Task: estimate the r2SCAN meta-GGA result for Sc2RuGa [P4/mmm].
Answer: E_hull 47 meV atom⁻¹, E_coh 4.96 eV per atom, density of states at the Fermi level 0.43 per eV per atom, unenhanced Sommerfeld coefficient γ 4.04 mJ/(mol K²) and mass per unit volume 6.24 g/cm³

Q: What does PBEsol+DMFT give for a WRh(110) slab [#123] (7.7 Å film)?
A: The electronic specific-heat coefficient γ is 5.576 mJ/(mol K²).

Q: What does r2SCAN meta-GGA give for IrAu₃Zn₄ [#123]?
A: The E_hull is 14 meV atom⁻¹, the E_coh is 3.14 eV per atom, the density of states at the Fermi level is 0.24 per eV per atom, the unenhanced Sommerfeld coefficient γ is 4.48 mJ/(mol K²), the mass per unit volume is 14.41 g/cm³ and the formation energy with SOC is -0.228 eV per atom.

Task: estimate the r2SCAN+U result for BaNiMo₂O₈ [#148].
Answer: isochoric molar heat capacity at 50 K 55 J/(mol K), isochoric molar heat capacity at 100 K 118 J/(mol K), isochoric molar heat capacity at 200 K 190 J/(mol K), isochoric molar heat capacity at 298 K 227 J/(mol K), isochoric molar heat capacity at 600 K 274 J/(mol K) and isochoric molar heat capacity at 1000 K 289 J/(mol K)

Task: estimate the r2SCAN meta-GGA result for MgZr2Ir5B2 [P4/mbm].
Answer: E_hull 34 meV atom⁻¹, E_coh 6.92 eV per atom, density of states at the Fermi level 0.25 per eV per atom, unenhanced Sommerfeld coefficient γ 5.9 mJ/(mol K²), mass per unit volume 14.21 g/cm³ and formation energy with SOC -0.796 eV per atom

Q: What does r2SCAN meta-GGA give for Y₂MgHfN [#123]?
A: The E_hull is 105 meV atom⁻¹, the E_coh is 4.97 eV per atom, the density of states at the Fermi level is 0.78 per eV per atom, the unenhanced Sommerfeld coefficient γ is 9.25 mJ/(mol K²), the mass per unit volume is 6.16 g/cm³ and the formation energy with SOC is -0.747 eV per atom.

Q: What does DFT (PBEsol) give for Cu₃PSe₄ [#215]?
A: The lowest zone-center optical phonon frequency (negative if imaginary) is 60.61 cm⁻¹, the linear CTE α_avg (300 K) is 9.222 10⁻⁶/K, the thermodynamic Grüneisen parameter γ_th at 300 K is 1.041, the heat capacity C_p at 300 K is 191.60 J/(mol K) and the absolute entropy at 298.15 K is 294.48 J/(mol K).

Q: What does r2SCAN meta-GGA give for Ba₂Pt₄In₃Sb [#115]?
A: The E_hull is 23 meV atom⁻¹, the E_coh is 4.48 eV per atom, the density of states at the Fermi level is 0.37 per eV per atom, the unenhanced Sommerfeld coefficient γ is 8.6 mJ/(mol K²), the mass per unit volume is 10.33 g/cm³ and the formation energy with SOC is -0.792 eV per atom.

Task: estimate the PBEsol+DMFT result for a CoPtNi₅(112̄0) slab [#160] (3.8 Å film).
Answer: electronic specific-heat coefficient γ 269.43 mJ/(mol K²)

Q: What does PBEsol+DMFT give for LaPd₂In [#166]?
A: The electronic specific-heat coefficient γ is 5.152 mJ/(mol K²).

Task: estimate the r2SCAN meta-GGA result for Na₃CoCr₃Se₈ [#166].
Answer: E_hull 47 meV atom⁻¹, E_coh 3.48 eV per atom, density of states at the Fermi level 0.27 per eV per atom, unenhanced Sommerfeld coefficient γ 9.6 mJ/(mol K²) and mass per unit volume 4.75 g/cm³

Q: What does r2SCAN+U give for SrMoF5 [C2/c]?
A: The isochoric molar heat capacity at 50 K is 41.3 J/(mol K), the isochoric molar heat capacity at 100 K is 87.5 J/(mol K), the isochoric molar heat capacity at 200 K is 132.3 J/(mol K), the isochoric molar heat capacity at 298 K is 151.2 J/(mol K), the isochoric molar heat capacity at 600 K is 168.0 J/(mol K) and the isochoric molar heat capacity at 1000 K is 172.2 J/(mol K).

Q: What does r2SCAN+U give for Ba3Mn2V4O14F2 [C2/m]?
A: The isochoric molar heat capacity at 50 K is 108 J/(mol K), the isochoric molar heat capacity at 100 K is 248 J/(mol K), the isochoric molar heat capacity at 200 K is 403 J/(mol K), the isochoric molar heat capacity at 298 K is 480 J/(mol K), the isochoric molar heat capacity at 600 K is 572 J/(mol K) and the isochoric molar heat capacity at 1000 K is 605 J/(mol K).

Q: What does r2SCAN meta-GGA give for Li₂IrPdN [#123]?
A: The E_hull is 20 meV atom⁻¹, the E_coh is 4.19 eV per atom, the density of states at the Fermi level is 0.26 per eV per atom, the unenhanced Sommerfeld coefficient γ is 3.05 mJ/(mol K²), the mass per unit volume is 9.02 g/cm³ and the formation energy with SOC is -0.354 eV per atom.

Q: What does r2SCAN meta-GGA give for Pr2Co2Al [C2/c]?
A: The E_hull is 105 meV atom⁻¹, the density of states at the Fermi level is 0.74 per eV per atom, the unenhanced Sommerfeld coefficient γ is 8.70 mJ/(mol K²), the mass per unit volume is 6.84 g/cm³ and the μ_net without 4f moments is 0.00 μB per formula unit.

Q: What does r2SCAN meta-GGA give for Y₄GeTeS₂ [#10]?
A: The E_hull is 58 meV atom⁻¹, the E_coh is 5.38 eV per atom, the density of states at the Fermi level is 0.32 per eV per atom, the unenhanced Sommerfeld coefficient γ is 5.92 mJ/(mol K²), the mass per unit volume is 5.29 g/cm³ and the formation energy with SOC is -1.810 eV per atom.

Q: What does PET-OMat, harmonic, on a structure that the potential relaxed and DFT didn't give for Ba₃Ni₂O₅ [#63]?
A: The upper edge divided by lower edge of the lowest-frequency gap in the phonon spectrum computed with a machine-learning force field (1 without a gap) is 1, the ZPE (MLIP) is 41.8 meV atom⁻¹ and the vibrational entropy at 298 K from a machine-learning potential is 302 J/(mol K).

Task: estimate the r2SCAN+U result for MnZr₂TaO₈ [#12].
Answer: isochoric molar heat capacity at 50 K 31 J/(mol K), isochoric molar heat capacity at 100 K 91 J/(mol K), isochoric molar heat capacity at 200 K 182 J/(mol K), isochoric molar heat capacity at 298 K 229 J/(mol K), isochoric molar heat capacity at 600 K 277 J/(mol K) and isochoric molar heat capacity at 1000 K 292 J/(mol K)

Q: What does r2SCAN meta-GGA give for BaHgO₂ [#166]?
A: The isochoric molar heat capacity at 50 K is 36.4 J/(mol K), the isochoric molar heat capacity at 100 K is 58.4 J/(mol K), the isochoric molar heat capacity at 200 K is 78.4 J/(mol K), the isochoric molar heat capacity at 298 K is 87.2 J/(mol K), the isochoric molar heat capacity at 600 K is 96.0 J/(mol K) and the isochoric molar heat capacity at 1000 K is 98.4 J/(mol K).

Q: What does r2SCAN+rVV10 give for rocksalt HoBi (remark: 4f levels left out)?
A: The E_hull is 0.0 meV atom⁻¹, the density of states at the Fermi level is 0.12 per eV per atom, the unenhanced Sommerfeld coefficient γ is 0.56 mJ/(mol K²), the mass per unit volume is 10.22 g/cm³ and the formation energy with SOC is -1.079 eV per atom.
As measured, HoBi (Fm-3m) has a formation enthalpy of -220.6 kJ/mol (powder, 298 K, Knudsen effusion mass spectrometry).

Task: estimate the r2SCAN+rVV10, harmonic result for Gd₂CoIrB₄ [#11].
Answer: r2SCAN ratio of the top to the bottom of the first phonon gap (1 if gapless) 1.05, r2SCAN ZPE 67.6 meV atom⁻¹ and harmonic vibrational entropy at 298 K from r2SCAN 169.6 J/(mol K)

Q: What does PBEsol+DMFT give for ZrTaRu₂ [#123] (+2.4% uniaxial strain along [100])?
A: The electronic specific-heat coefficient γ is 10.224 mJ/(mol K²).

Q: What does r2SCAN meta-GGA give for K₂PbO₃ [#193]?
A: The S_vib(50 K) is 13.8 J/(mol K), the S_vib(100 K) is 47.4 J/(mol K), the S_vib(200 K) is 111.0 J/(mol K), the S_vib(298 K) is 160.2 J/(mol K), the S_vib(600 K) is 256.8 J/(mol K) and the S_vib(1000 K) is 331.8 J/(mol K).

Q: What does PBEsol+DMFT give for Ba₄NiAgO₈ [#65] (-2% uniaxial strain along [100])?
A: The electronic specific-heat coefficient γ is 3.96 mJ/(mol K²).

Task: estimate the r2SCAN meta-GGA result for Sc₆Al₂O [#225].
Answer: constant-pressure heat capacity at 300 K 213.3 J/(mol K), mass-specific heat capacity at 300 K 0.628 J g⁻¹ K⁻¹ and molar electronic heat capacity C_e 5.4 J/(mol K)

Q: What does PBEsol+DMFT give for Ir₄CoAl₅ [#123] (+2.4% biaxial strain in the (001) plane, other dimensions held)?
A: The electronic specific-heat coefficient γ is 8.53 mJ/(mol K²).

Task: estimate the r2SCAN meta-GGA result for Co₂Ni [#12].
Answer: E_hull 23 meV atom⁻¹, E_coh 4.70 eV per atom, density of states at the Fermi level 0.93 per eV per atom, unenhanced Sommerfeld coefficient γ 6.57 mJ/(mol K²) and mass per unit volume 9.18 g/cm³

Task: estimate the PBEsol+DMFT result for NdNi₂GeSb [#129].
Answer: electronic specific-heat coefficient γ 5.665 mJ/(mol K²)

Q: What does r2SCAN meta-GGA give for Rh₄Pt₈In [#12]?
A: The E_hull is 36 meV atom⁻¹, the E_coh is 5.47 eV per atom, the density of states at the Fermi level is 1.08 per eV per atom, the unenhanced Sommerfeld coefficient γ is 33.1 mJ/(mol K²), the mass per unit volume is 17.55 g/cm³ and the formation energy with SOC is -0.113 eV per atom.

Q: What does r2SCAN meta-GGA give for SnIrS [#14]?
A: The isochoric molar heat capacity at 50 K is 18.3 J/(mol K), the isochoric molar heat capacity at 100 K is 42.3 J/(mol K), the isochoric molar heat capacity at 200 K is 63.0 J/(mol K), the isochoric molar heat capacity at 298 K is 69.0 J/(mol K), the isochoric molar heat capacity at 600 K is 73.2 J/(mol K) and the isochoric molar heat capacity at 1000 K is 74.4 J/(mol K).

Q: What does r2SCAN+rVV10 give for Ba2MnAlTe5 [Cmc21]?
A: The E_hull is 74 meV atom⁻¹, the E_coh is 3.87 eV per atom, the density of states at the Fermi level is 0.22 per eV per atom, the unenhanced Sommerfeld coefficient γ is 4.59 mJ/(mol K²), the mass per unit volume is 5.37 g/cm³ and the formation energy with SOC is -1.179 eV per atom.

Q: What does r2SCAN meta-GGA give for Ca₂InSn₅ [#55]?
A: The E_hull is 49 meV atom⁻¹, the E_coh is 3.23 eV per atom, the density of states at the Fermi level is 0.45 per eV per atom, the unenhanced Sommerfeld coefficient γ is 8.56 mJ/(mol K²), the mass per unit volume is 6.18 g/cm³ and the formation energy with SOC is -0.370 eV per atom.